The first ionisation energy is 633 kJ/mol for scandium (Sc) and 659 kJ/mol for titanium (Ti).